compound & space group & system & expt. & method & remark & result \\
\hline
a-Co₇₀Si₁₃B₁₂P₅ & - & - & - & r2SCAN & a learned potential made the glass & density 7.74 g/cm3 \\
Ge3AsP3 & Pnma & (100) surface & - & r2SCAN & may be polar & surface energy σ 0.34 J/m^2 \\
La2 Rh3 Si5 & Ibam & Rh–Si antisite pair, charge: 0 & - & r2SCAN & - & energy cost of swapping two nearby atoms 0.90 eV \\
Dy1 Mn6 Sn6 & P6/mmm & - & - & r2SCAN & - & density 7.98 g/cm3; formation energy ΔEcp relative to the most competing phases 4 meV atom⁻¹; total density of states (TDOS) at EF 0.53 per eV per atom \\
As4 Ni3 Sc1 Sr2 & P4̄m2 & - & - & r2SCAN & - & Sc NQCC (absolute value) 5.93 MHz; maximum scandium nuclear quadrupole resonance (NQR) frequency 1.27 MHz \\
Si2(CN2)N2 & Aea2 & In on C's site & - & DD-RSH-CAM & further charges may be stable & zero-phonon line energy E_ZPL for capture of an electron by the defect with charge 0 4.39 eV; average phonon energy for electron capture in charge state 0 82 meV; photoluminescence peak energy for radiative recombination of a conduction-band electron with the defect in charge state 0 3.39 eV \\
Ti2FeAl2 & I41/amd & - & - & r2SCAN & - & ⟨μ_spin(Fe)⟩ within atomic spheres 0.57 μ_B \\
Ag1 Cu7 & C2/m & - & - & r2SCAN & - & volume 12.2 Å³/atom \\
U3HfSb5 & P63/mcm & - & - & r²SCAN+rVV10 & - & size of the spin moment per uranium atom with spin-orbit interaction included 2.39 μ_B \\
C14H12N2O2 & P21/c & - & - & r²SCAN+rVV10 & - & distance to the convex hull 241 meV atom⁻¹; atomization energy per atom 5.14 eV/atom; density 1.46 g/cm3 \\
AgIn2PSe2 & I-4m2 & - & - & optPBE-vdW & - & formation energy per atom -0.33 eV/atom \\
Ag1 Ca1 In1 Mg1 Se4 & I4̄ & - & - & SCAN & doubtful: it includes the strain energy of another functional's geometry & formation energy per atom -1.08 eV/atom \\
Sc2HfFe & Pnma & - & - & r2SCAN & - & ⟨μ_spin(Fe)⟩ within atomic spheres 1.59 μ_B \\
B3 K2 O8 Sb1 & P2₁/c & 600 K & - & r2SCAN & - & third-order force as a percentage of the second-order force for classical thermal displacements 19; % of heat-carrying phonon scattering from 4ph processes 33; coherence contribution to lattice thermal conductivity in percent 63 \\
Sc6SbS5 & C2/m & - & - & r2SCAN & - & C44 73.7 GPa; C55 77.1 GPa; C66 55.5 GPa; C15 -27.9 GPa; C25 27.6 GPa; C35 -0.9 GPa \\
As2 Br12 Cs5 & R3̄m & - & - & r²SCAN+rVV10 & - & ρλ along the worst axis 596 ×10⁻¹⁶ Ω m² \\
Ti4RuAg & P4/mmm & 99Ru Mössbauer spectrum & - & r2SCAN & - & Ru isomer shift relative to Ru metal 0.08 mm/s; Ru quadrupole coupling constant 0.17 mm/s; main component Vzz of the EFG tensor at Ru 2.19 ×10²¹ V/m²; ruthenium electric field gradient (EFG) asymmetry parameter 0.00 \\
H3 Li3 P2 & Pm & - & - & AFQMC & - & atomization energy per atom 2.782 eV/atom \\
cobalt pyrophosphate & P2₁/c & - & - & r²SCAN+rVV10 & not the ground state & magnetic moment per atom 0.55 μB/atom \\
CaPd5Au6 & Cmmm & - & - & r2SCAN & - & main component Vzz of the EFG tensor at Ca 0.37 ×10²¹ V/m²; calcium electric field gradient (EFG) asymmetry parameter 0.43; Ca NQCC (absolute value) 0.365 MHz; maximum calcium nuclear quadrupole resonance (NQR) frequency 0.077 MHz \\
BaMg2Si & P4/nmm & - & - & r2SCAN & - & main component Vzz of the EFG tensor at Ba 9.68 ×10²¹ V/m²; barium electric field gradient (EFG) asymmetry parameter 0.00; Ba NQCC (absolute value) 55.2 MHz; maximum barium nuclear quadrupole resonance (NQR) frequency 27.6 MHz; main component Vzz of the EFG tensor at Si 2.61 ×10²¹ V/m²; silicon electric field gradient (EFG) asymmetry parameter 0.00 \\
cesium antimony bromide & P3̄m1 & structure relaxed with r2SCAN+rVV10 & optical gap 2.3 eV (powder) & G0W0@r²SCAN & - & calculated direct band gap 3.18 eV \\
Sb1 Se3 Si1 & R3̄ & (0001) face, top layer 3 Se, then Si & - & r²SCAN+rVV10 & - & Se surface-atom displacement along the outward normal, referenced to the slab center 0.01 Å \\
Pt1 Y3 Zn2 & P3̄m1 & - & - & vdW-DF & - & density of states N(E) averaged over approximately EF ± 0.2 eV 0.599 states/eV per atom \\